rhombohedral MgGa2O4 (R3m)
functional: r²SCAN
remark: signs depend on the cell's orientation
piezoelectric stress coefficient (e15): 0.14 C/m²
piezoelectric stress coefficient (e22): -0.30 C/m²
piezoelectric stress coefficient (e31): 0.06 C/m²
piezoelectric stress coefficient (e33): -0.34 C/m²

monoclinic Na4CuPt3O8 (C2/m)
functional: r²SCAN
electron effective mass: 39.00 electron masses

Hg3AsO4 (P21/c)
functional: r²SCAN
shear modulus: 15.2 GPa
Young's modulus: 40.1 GPa
Poisson ratio: 0.32
density: 8.82 g/cm³
hydrostatic bulk modulus: 35.1 GPa
universal anisotropy index: 1.9

rhombohedral MgMnTe2 (R3m)
functional: r²SCAN+rVV10
shear modulus: 12.4 GPa
Young's modulus: 33.8 GPa
Poisson ratio: 0.36
density: 4.31 g/cm³
hydrostatic bulk modulus: 40.6 GPa
universal anisotropy index: 0.90

C12H10FN3O (P21)
functional: r²SCAN+rVV10
volume: 10 Å³ per atom

tetragonal Sc2SiO5 (I41/amd), hole-type charge carriers
functional: HSE06 + spin-orbit coupling
Seebeck coefficient at 300 K (doping 1e+18 per cm³): 695 μV/K
Seebeck coefficient at 300 K (doping 1e+19 per cm³): 497 μV/K
Seebeck coefficient at 300 K (doping 1e+20 per cm³): 307 μV/K
Seebeck coefficient at 300 K (doping 1e+21 per cm³): 148 μV/K

trigonal CeH2P2O6 (P-3m1), atomically thin sheet, number of layers: 1
functional: r²SCAN+D4
formation energy: -2.2 eV per atom

monoclinic RbCdScSe3 (P21/m)
functional: HSE
computed least direct gap: 2.67 eV
computed band gap with spin-orbit coupling: 2.54 eV
computed least direct gap with spin-orbit coupling: 2.54 eV

orthorhombic LuOF (Pnma), lattice fixed to that of ScOF
functional: B1WC
computed band gap: 7.3 eV

cubic Ba2ScSbO6 (Fm-3m), 300 K
functional: r²SCAN
median free path (heat carriers): 61 nm
median speed (heat carriers): 3.2 km/s
median lifetime (heat carriers): 14 ps

tetragonal Ba4Fe2S4I5 (I4/m)
functional: r²SCAN+rVV10 shifted to the HSE06 gap
refractive index at long wavelengths: 2.16
electronic permittivity: 4.67
refractive index at 589 nm: 2.28
birefringence at long wavelengths: 0.094
birefringence at 589 nm: 0.150
onset of direct absorption at 1 per μm: 2.71 eV

Y3Ga5O12 garnet, interstitial H (H_i), at the allowed chemical potentials that minimize its formation energy
functional: r²SCAN with HSE06 band edges
formation energy with Fermi level at valence band top (charge +1): -2.06 eV
formation energy with Fermi level at valence band top (charge -1): 6.70 eV

monoclinic GeSb4S7 (P21/m)
functional: r²SCAN and r²SCAN+rVV10
highest polar longitudinal frequency: 350 cm-1

orthorhombic RhPtAl2 (Cmmm)
functional: MACE-MPA-0 (machine-learned potential)
formation energy: -1.0 eV per atom

tetragonal Mn2Ga6P (P4/mmm)
functional: r²SCAN
density: 5.94 g/cm³
energy above competing phases: 209 meV/atom
cohesive energy: 3.02 eV/atom
states at Fermi level: 0.25 per eV per atom

tetragonal SrLa3Ag4 (P4/mmm)
functional: r²SCAN
volume: 28 Å³ per atom

CsAgSeBr6 (P312)
functional: r²SCAN+rVV10
electron density of states mass: 8.7 m_e
effective density of conduction states at 300 K: 6.4e+20 per cm³
distance to the next conduction band: 0.01 eV
hole mass: 9.2 m_e
hole density of states mass: 13 m_e
effective density of valence states at 300 K: 1.2e+21 per cm³

PbS (100) covered by MoSi2 (001)
functional: r²SCAN+rVV10
shortest distance across: 2.17 Å
interface dipole: 0.44 eV

cubic SbAs (P213)
functional: r²SCAN+rVV10
volume: 28 Å³ per atom
lab value: SbAs (R-3m): volume = 25.35 Å³/atom (diffraction)

monoclinic C15H18F2O4 (P21)
functional: r²SCAN+rVV10 shifted to the HSE06 gap
refractive index at long wavelengths: 1.63
electronic permittivity: 2.67
refractive index at 589 nm: 1.66
birefringence at long wavelengths: 0.100
birefringence at 589 nm: 0.114
Abbe number: 42

trigonal Ta2WCN2 (P3m1), neutral N vacancy (V_N) (next to 3 Ta and 3 W), 24-atom cell, chemical potentials of the pure elements
functional: r²SCAN
formation energy: 4.7 eV

rhombohedral CdCN2 (R-3m)
functional: r²SCAN+D4
magnetic moment: 0.0 μB per atom

orthorhombic NbRuB(311) surface (Pmma)
functional: RPBE
adsorption energy of H by RPBE: -0.831 eV
adsorption energy of CO by RPBE: -1.84 eV
adsorption energy of H less that of CO by RPBE: 1.01 eV

tetragonal MgNiBN (P4/nmm)
functional: r²SCAN
shear modulus: 90.1 GPa
Young's modulus: 230 GPa
Poisson ratio: 0.27
density: 4.51 g/cm³
hydrostatic bulk modulus: 168 GPa
universal anisotropy index: 0.32

orthorhombic YbPd (Pnma)
functional: r²SCAN
plasma frequency: 1.65 eV
rms Fermi velocity: 0.94 ×10⁵ m/s
resistivity times mean free path: 26.4 ×10⁻¹⁶ Ω m²
lowest plasma frequency: 1.49 eV
highest plasma frequency: 1.78 eV
resistivity times mean free path along best axis: 23.9 ×10⁻¹⁶ Ω m²

tetragonal LaHfSn (P4/nmm)
functional: r²SCAN
sizes of spin moments (with spin-orbit coupling, La): 0.22 μB
sizes of spin moments (with spin-orbit coupling, Hf): 0.43 μB
net spin moment (with spin-orbit coupling): 0.68 μB per formula unit

monoclinic C10H8F3NO3S (P21)
functional: r²SCAN+rVV10
volume: 10 Å³ per atom

a-Ge9Se75S16
functional: r²SCAN+rVV10
remark: a learned potential made the glass; this method failed its lab check; its conductivities tend to be low
Allen-Feldman thermal conductivity at 300 K: 0.129 W/(m K)
thermal diffusivity at 300 K: 0.100 mm²/s

Cs4RbK3Br8 (R-3m)
functional: r²SCAN+rVV10
distance to the next valence band: 0.00 eV

tetragonal Li2O2 (P42/mnm)
functional: r²SCAN
energy above hull: 46 meV/atom
cohesive energy: 3.69 eV/atom
density: 1.98 g/cm³
lab value: Li2O2 (hexagonal, P63/mmc): density = 2.31 g/cm³ (298 K)

Ge0.896Sn0.104Se (Pnma), random alloy
functional: HSE
gaps to the conduction edge at other points (near k = (0, 0.32, 0)): 1.45 eV
gaps to the conduction edge at other points (near k = (0, 0, 0.16)): 1.51 eV
gaps to the conduction edge at other points (near k = (0, 0.43, 0.1)): 1.53 eV
gaps to the conduction edge at other points (near k = (0, 0.31, 0.23)): 1.54 eV
gaps to the conduction edge at other points (near k = (0, 0.22, 0)): 1.73 eV
gaps to the conduction edge at other points (near k = (0, 0, 0.33)): 1.79 eV

trigonal LiMnGaF6 (P-31c)
functional: r²SCAN+U
mean spins with what they induce (Mn): 5 μB